DFT results

Co2Pt2Cu (space group Imm2) by PBEsol+DMFT => coefficient of the T-linear term in the electronic heat capacity 82.60 mJ/(mol K²)
CuSO4 (space group Pnma) by r²SCAN => vibrational contribution to the entropy at 50 K 7.8 J/(mol K), vibrational contribution to the entropy at 100 K 28.2 J/(mol K), vibrational contribution to the entropy at 200 K 70.2 J/(mol K), vibrational contribution to the entropy at 298 K 105.0 J/(mol K), vibrational contribution to the entropy at 600 K 184.8 J/(mol K), vibrational contribution to the entropy at 1000 K 254.4 J/(mol K); vs measured: standard entropy = 109 J/(mol K) (298.15 K, evaluated compilation)
tetragonal La$_{8}$NiRh$_{5}$ (space group I$\bar{4}$) by r²SCAN => energy above the convex hull 1 meV/atom, cohesive energy 5.18 eV atom⁻¹, Fermi-level density of states 0.62 per eV per atom, band-structure Sommerfeld coefficient γ$_{band}$ 20.3 mJ/(mol K²), ρ$_{calc}$ 7.73 g/cc
monoclinic Ba$_{6}$Au$_{2}$N (space group P2$_{1}$/c) by r²SCAN => energy above the convex hull 17 meV/atom, cohesive energy 3.20 eV atom⁻¹, Fermi-level density of states 0.73 per eV per atom, band-structure Sommerfeld coefficient γ$_{band}$ 15.48 mJ/(mol K²), ρ$_{calc}$ 5.83 g/cc, heat of formation with spin-orbit effects included -0.556 eV atom⁻¹
Fe2Pd5Au5 (space group C2/m) by r²SCAN => energy above the convex hull 44 meV/atom, cohesive energy 4.01 eV atom⁻¹, Fermi-level density of states 0.52 per eV per atom, band-structure Sommerfeld coefficient γ$_{band}$ 14.6 mJ/(mol K²), ρ$_{calc}$ 14.41 g/cc, heat of formation with spin-orbit effects included -0.107 eV atom⁻¹
monoclinic Cd$_{2}$Mn$_{3}$O$_{8}$ (space group C2/m) by r²SCAN+U => C$_{V}$ at 50 K 30 J/(mol K), C$_{V}$ at 100 K 83 J/(mol K), C$_{V}$ at 200 K 181 J/(mol K), C$_{V}$ at 298 K 238 J/(mol K), C$_{V}$ at 600 K 298 J/(mol K), C$_{V}$ at 1000 K 315 J/(mol K)
monoclinic La$_{2}$PdGe (space group P2$_{1}$/m) by r²SCAN => energy above the convex hull 47 meV/atom, cohesive energy 4.85 eV atom⁻¹, Fermi-level density of states 0.37 per eV per atom, band-structure Sommerfeld coefficient γ$_{band}$ 3.52 mJ/(mol K²), ρ$_{calc}$ 7.02 g/cc
trigonal AgAuF$_{6}$ (space group P312) by r²SCAN => C$_{V}$ at 50 K 50.4 J/(mol K), C$_{V}$ at 100 K 98.4 J/(mol K), C$_{V}$ at 200 K 149.6 J/(mol K), C$_{V}$ at 298 K 171.2 J/(mol K), C$_{V}$ at 600 K 191.2 J/(mol K), C$_{V}$ at 1000 K 196.8 J/(mol K)
hexagonal Zr$_{6}$Bi$_{2}$As (space group P$\bar{6}$2m) by r²SCAN => energy above the convex hull 0.0 meV/atom, cohesive energy 5.25 eV atom⁻¹, Fermi-level density of states 0.73 per eV per atom, band-structure Sommerfeld coefficient γ$_{band}$ 15.57 mJ/(mol K²), ρ$_{calc}$ 8.51 g/cc, heat of formation with spin-orbit effects included -0.615 eV atom⁻¹
Y2HfAg (space group P4/mmm) by r²SCAN => energy above the convex hull 120 meV/atom, cohesive energy 4.41 eV atom⁻¹, Fermi-level density of states 0.91 per eV per atom, band-structure Sommerfeld coefficient γ$_{band}$ 8.60 mJ/(mol K²), ρ$_{calc}$ 7.64 g/cc, heat of formation with spin-orbit effects included -0.049 eV atom⁻¹
monoclinic BaGe$_{2}$F$_{6}$ (space group C2/c) by r²SCAN => vibrational contribution to the entropy at 50 K 41.4 J/(mol K), vibrational contribution to the entropy at 100 K 107.1 J/(mol K), vibrational contribution to the entropy at 200 K 210.6 J/(mol K), vibrational contribution to the entropy at 298 K 285.3 J/(mol K), vibrational contribution to the entropy at 600 K 431.1 J/(mol K), vibrational contribution to the entropy at 1000 K 543.6 J/(mol K)
tetragonal Gd$_{5}$In$_{3}$ (space group I4/mcm) by r²SCAN => energy above the convex hull 9 meV/atom, cohesive energy 3.92 eV atom⁻¹, Fermi-level density of states 0.79 per eV per atom, band-structure Sommerfeld coefficient γ$_{band}$ 14.96 mJ/(mol K²), ρ$_{calc}$ 8.04 g/cc
rhombohedral ordered PbS$_{0.5}$Se$_{0.5}$ (space group R$\bar{3}$m) by PBEsol => lowest ω$_{opt}$(Γ) (< 0 if imaginary) 54.84 cm-1, isotropically averaged linear thermal expansion coefficient (TEC) at 300 K 18.42 10⁻⁶/K, macroscopic Grüneisen parameter at 300 K 2.100, C$_{P}$(T = 300 K) 50.44 J/(mol K), entropy (298.15 K) 94.56 J/(mol K)
tetragonal Sr$_{2}$Pt$_{3}$CuAl$_{4}$ (space group P$\bar{4}$m2) by r²SCAN => energy above the convex hull 19 meV/atom, cohesive energy 4.77 eV atom⁻¹, Fermi-level density of states 0.48 per eV per atom, band-structure Sommerfeld coefficient γ$_{band}$ 11.3 mJ/(mol K²), ρ$_{calc}$ 7.90 g/cc, heat of formation with spin-orbit effects included -0.861 eV atom⁻¹
orthorhombic NaAg$_{2}$Br$_{4}$ (space group Imma) by r²SCAN+rVV10 => energy above the convex hull 27 meV/atom, cohesive energy 2.67 eV atom⁻¹, Fermi-level density of states 0.58 per eV per atom, band-structure Sommerfeld coefficient γ$_{band}$ 9.59 mJ/(mol K²), ρ$_{calc}$ 5.25 g/cc
Zr8ZnC4 (space group I4/m) by r²SCAN => energy above the convex hull 91 meV/atom, cohesive energy 6.61 eV atom⁻¹, Fermi-level density of states 0.57 per eV per atom, band-structure Sommerfeld coefficient γ$_{band}$ 17.4 mJ/(mol K²), ρ$_{calc}$ 6.27 g/cc
cubic NbNi$_{2}$Sn (space group Fm$\bar{3}$m) by PBEsol+DMFT => coefficient of the T-linear term in the electronic heat capacity 5.952 mJ/(mol K²); vs measured: Sommerfeld coefficient = 4 mJ/(mol K²) (Heusler)
Bi3O4Cl (space group C2/c) by r²SCAN => C$_{V}$ at 50 K 64.0 J/(mol K), C$_{V}$ at 100 K 107.2 J/(mol K), C$_{V}$ at 200 K 151.2 J/(mol K), C$_{V}$ at 298 K 172.0 J/(mol K), C$_{V}$ at 600 K 191.2 J/(mol K), C$_{V}$ at 1000 K 196.8 J/(mol K)
monoclinic Sr$_{2}$(SO$_{3}$)(SO$_{4}$) (space group Cm) by r²SCAN => C$_{V}$ at 50 K 47 J/(mol K), C$_{V}$ at 100 K 103 J/(mol K), C$_{V}$ at 200 K 158 J/(mol K), C$_{V}$ at 298 K 191 J/(mol K), C$_{V}$ at 600 K 241 J/(mol K), C$_{V}$ at 1000 K 261 J/(mol K)
Ti2GeSi2 (space group Immm), on the lattice of Ti2PtSi2 by PBEsol+DMFT => coefficient of the T-linear term in the electronic heat capacity 9.850 mJ/(mol K²)
tetragonal La$_{2}$AgGa (space group P4/mmm) by r²SCAN => energy above the convex hull 24 meV/atom, cohesive energy 3.85 eV atom⁻¹, Fermi-level density of states 0.61 per eV per atom, band-structure Sommerfeld coefficient γ$_{band}$ 5.80 mJ/(mol K²), ρ$_{calc}$ 6.94 g/cc
cubic Y$_{6}$Al$_{2}$C (space group Fm$\bar{3}$m) by r²SCAN => energy above the convex hull 30 meV/atom, cohesive energy 4.77 eV atom⁻¹, Fermi-level density of states 0.76 per eV per atom, band-structure Sommerfeld coefficient γ$_{band}$ 16.11 mJ/(mol K²), ρ$_{calc}$ 4.35 g/cc
tetragonal Sc$_{2}$FeIn (space group P4/mmm) by r²SCAN => energy above the convex hull 83 meV/atom, cohesive energy 4.08 eV atom⁻¹, Fermi-level density of states 0.64 per eV per atom, band-structure Sommerfeld coefficient γ$_{band}$ 6.04 mJ/(mol K²), ρ$_{calc}$ 5.56 g/cc
tetragonal YMo$_{2}$Ga$_{2}$ (space group I4/mmm) by r²SCAN => energy above the convex hull 107 meV/atom, cohesive energy 4.57 eV atom⁻¹, Fermi-level density of states 0.28 per eV per atom, band-structure Sommerfeld coefficient γ$_{band}$ 3.35 mJ/(mol K²), ρ$_{calc}$ 7.69 g/cc